DFT results

- filled skutterudite SrCo₄Sb₁₂: DFT-r2SCAN magnetic moment per atom 0.12 μ_B/atom
- Np1 S5 Y4 (I4/mmm): DFT-HSE06 calculated band gap Eg 0.00 eV
- weberite-type Gd₃NbO₇ (Cmcm): DFT-r2SCAN occupation n_5d per Gd atom 1.1, band center ε_5d − E_VBM of occupied Gd states -2.67 eV, occupation n_4f per Gd atom 7.1, band center ε_4f − E_VBM of occupied Gd states -2.54 eV, occupation n_4d per Nb atom 2.5, band center ε_4d − E_VBM of occupied Nb states -4.10 eV
- BeHg4S5 (I-4): DFT-HSE06 V/N 23.0 A^3/atom
- Mo1 Ti3 Zn1 (Cmcm): DFT-r2SCAN Ti 3d partial density of states at the Fermi level per eV per Ti atom 0.78, Mo 4d partial density of states at the Fermi level per eV per Mo atom 0.51, Zn 3d partial density of states at the Fermi level per eV per Zn atom 0.018
- orthorhombic indium(II) sulfide: HSE06+D3(BJ) calculated direct gap Eg,dir 2.471 eV; vs experimental value: smallest direct gap 2.58 eV (orthorhombic, single crystal, 10 K, optical absorption)
- Ta5Mn4Ru (P4/mmm): DFT-r2SCAN average atomic basin volume of tantalum from Bader analysis 14.3 Å3, average atomic basin volume of manganese from Bader analysis 13.7 Å3, average atomic basin volume of ruthenium from Bader analysis 17.9 Å3
- Na4 Pu3 S8 Zr1 (R-3m): DFT-r2SCAN V/N 22.9 A^3/atom
- Mo1 Ru1 (Cmmm): DFT-r2SCAN imaginary part of the interband dielectric function at 0.5 eV 24, imaginary part of the interband dielectric function at 0.75 eV 40, imaginary part of the interband dielectric function at 1 eV 47, imaginary part of the interband dielectric function at 1.25 eV 56, imaginary part of the interband dielectric function at 1.5 eV 52, imaginary part of the interband dielectric function at 2 eV 45
- Pd1 V2 (100) (P4/nmm), 7.4 Å thick layer: DFT-r2SCAN (remark: doubtful) nearest-neighbor distance averaged over all atoms 2.535 angstrom, slab thickness between the outermost nuclei 6.159 angstrom, shortest interatomic distance 2.469 angstrom
- Ti2ZnGe3 (Amm2): DFT-r2SCAN plasma energy 4.06 eV, √⟨v_F²⟩ 4.59 ×10⁵ m/s, ρ0λ product 14.9 ×10⁻¹⁶ Ω m², plasma frequency along the direction where it is lowest 3.23 eV, Drude plasma energy (maximum over directions) 4.58 eV, ρλ product along the best axis 12.6 ×10⁻¹⁶ Ω m²
- Ag4FeF8 (C2/m): r2SCAN+U (remark: has imaginary modes) largest imaginary phonon frequency -34 cm^-1
- B2 Mg3 O8 Pd1 (C2/m), at T = 300 K: DFT-r2SCAN force from third-order IFCs as % of that from second-order IFCs at classical thermal displacements 13, percent of heat-carrying phonon scattering due to four-phonon processes 5, tunnelling contribution as a percentage of thermal conductivity 1
- LiAg24Ca7F48 (Cm): DFT-r2SCAN maximum local magnetic moment 0.47 Bohr magnetons, μ0M 0.01 T, lowest energy among non-FM spin configurations, referenced to FM -5 meV per magnetic atom
- At1 Ba1 Bi1 Sr1 (R3m): r2SCAN+rVV10 in-plane (ab) electron effective mass 0.38 m_0, electron effective mass me* along the c direction 0.39 m_0
- B6 Gd1 H24 K3 (P2₁/c): DFT-r2SCAN B/G ratio 1.97, speed of longitudinal sound waves 3.69 km s⁻¹, sound velocity vT (shear mode) 2.03 km s⁻¹, average sound velocity 2.27 km s⁻¹, Debye temperature 308 K, κph,min 0.90 W/(m K)